formula & symmetry & system & method & remark & result & measured \\
\hline
Cu$_4$Te$_4$Ti & P$\bar{4}$3m & - & DFT-r2SCAN & - & density ρ 6.30 g/cm³; energy relative to the most stable decomposition products 15 meV atom⁻¹; cohesive energy of the solid 3.60 eV atom⁻¹ & - \\
B$_2$O$_6$TaTl & Pna2$_1$ & - & DFT-r2SCAN & - & calculated direct band gap 4.32 eV & - \\
NaBaAlF6 & P42/mmc & - & DFT-r2SCAN & - & net magnetic moment μ 0.00 Bohr magnetons per atom & - \\
I$_3$Sb & C2/m & - & r²SCAN+rVV10 & - & volume per atom 41.9 Å^3/atom & I3Sb (R-3): volume 42.20 Å³/atom (diffraction) \\
FeMgSnZr & F$\bar{4}$3m & - & DFT-r2SCAN & - & largest site-resolved magnetic moment 2.04 μB; magnetization 0.00 T; magnitude of the spin polarisation P at the Fermi energy 0.0 %; FM stabilisation energy against the most favourable competing order -102 meV per magnetic atom & - \\
NbW$_3$ & Pm$\bar{3}$m & - & DFT-PBEsol & - & volume per atom 16.5 Å^3/atom & - \\
rhombohedral O$_3$PbZr & R3c & - & DFT-PBE & - & net magnetic moment μ 0.00 Bohr magnetons per atom & - \\
Ba$_2$Na$_2$O$_5$Zr & P4/mmm & - & DFT-r2SCAN & - & net magnetic moment μ 0.00 Bohr magnetons per atom & - \\
Br$_6$In$_2$Ti & Fm$\bar{3}$m & - & r²SCAN+rVV10 & - & density ρ 4.73 g/cm³; cohesive energy of the solid 3.20 eV atom⁻¹ & - \\
GeSi2O6 & C2/c & - & DFT-r2SCAN & - & net magnetic moment μ 0.00 Bohr magnetons per atom & - \\
PtSi & - & (010) slab, thickness ~7 Å, Co replacing the outermost Pt atoms & DFT-PBE & - & DOS near E$_F$ (about ±0.2 eV) 0.604 states/eV per atom; spin polarisation in the vicinity of the Fermi level -20.14 %; largest atomic spin magnetic moment 0.190 μB & - \\
α-B$_2$O$_3$ & P3$_1$21 & - & DFT-r2SCAN & without LO-TO splitting & highest phonon wavenumber at q = 0 (without LO–TO splitting) 1476 cm^-1 & - \\
AlB$_2$P$_2$Sb & P3m1 & under 5 GPa pressure & DFT-PBE & - & wavenumber of the lowest-lying optical phonon at the Brillouin zone centre (negative if imaginary) 91.59 cm^-1 & - \\
Co$_3$Cu$_2$Ni$_3$ & P4mm & - & SCAN & doubtful: it includes the strain energy of another functional's geometry & formation energy from the elements 0.05 eV atom⁻¹ & - \\
diamond (C) & - & under biaxial strain of +1.6% in the (001) plane, other dimensions fixed & PBE0 & - & calculated E$_{gap}$ 5.59 eV & unstrained C (diamond, Fd-3m): band gap 5.47 eV (300 K) \\
Nd$_2$NiPbSb & Pmm2 & - & DFT-PBE & - & formation energy from the elements -0.70 eV atom⁻¹ & - \\
SrSiF6 & P4/mnc & - & DFT-PBE & - & formation energy from the elements -3.50 eV atom⁻¹ & - \\
AsCd$_2$I$_2$ & P2$_1$/c & - & r²SCAN+rVV10 & - & net magnetic moment μ 0.00 Bohr magnetons per atom & - \\
antiperovskite BiCa$_3$N & Pm$\bar{3}$m & - & PET-OMAD-S (machine-learned potential) & - & Hill shear modulus 51.30 GPa; Hill-averaged Young's modulus 119.2 GPa; C$_{11}$ 124.0 GPa; C$_{12}$ 26.06 GPa; C$_{44}$ 52.92 GPa; ν$_{VRH}$ 0.162 & - \\
CdLuPt$_2$ & Fm$\bar{3}$m & - & DFT-r2SCAN & - & density ρ 15.28 g/cm³; cohesive energy of the solid 5.11 eV atom⁻¹; D(E$_F$) 0.42 per eV per atom & - \\
alpha-B$_2$Mo & - & under 15 GPa pressure & DFT-PBE & - & wavenumber of the lowest-lying optical phonon at the Brillouin zone centre (negative if imaginary) 316.9 cm^-1 & - \\
H$_2$NNa & I$\bar{4}$ & - & DFT-HSE06 & - & calculated E$_{gap}$ 3.46 eV & - \\
Na$_4$Ni$_9$O$_{16}$Zn$_3$ & P$\bar{1}$ & - & DFT-r2SCAN & - & calculated direct band gap 0.47 eV & - \\
CeO$_8$SrV$_2$ & I$\bar{4}$m2 & - & DFT-r2SCAN & - & density ρ 4.39 g/cm³; energy relative to the most stable decomposition products -24 meV atom⁻¹; cohesive energy of the solid 6.23 eV atom⁻¹ & - \\